DFT results

Task: estimate the r2SCAN result for In3AlPAs3 (R3m).
Answer: volume 26.3 Å³ per atom

Q: What does PBEsol give for Ca2Zr2PbGeO10 (P1)?
A: The volume is 13.5 Å³ per atom.

Task: estimate the r2SCAN0 result for Tl2TeI6 (P21/c).
Answer: volume 42.3 Å³ per atom
In the lab, it shows a volume of 40.12 Å³/atom (diffraction).

Q: What does r2SCAN+rVV10 give for Ba4Te3Se (Pmmm)?
A: The volume is 41.4 Å³ per atom.

Q: What does r2SCAN give for Hf2V4Cu3C3 (C2/c)?
A: The volume is 12.2 Å³ per atom.

Task: estimate the r2SCAN+rVV10 result for Hf3GeO8 (Pmmm, No. 47).
Answer: volume 11.7 Å³ per atom

Task: estimate the PET-OMat-S (machine-learned potential) result for 2H-ZnS.
Answer: volume 20.2 Å³ per atom
When it is measured, the volume is 19.81 Å³/atom (diffraction).

Q: What does r2SCAN give for KBrO4 (Pnma, No. 62)?
A: The volume is 16.4 Å³ per atom.
Experiment gives it a volume of 16.50 Å³/atom (diffraction).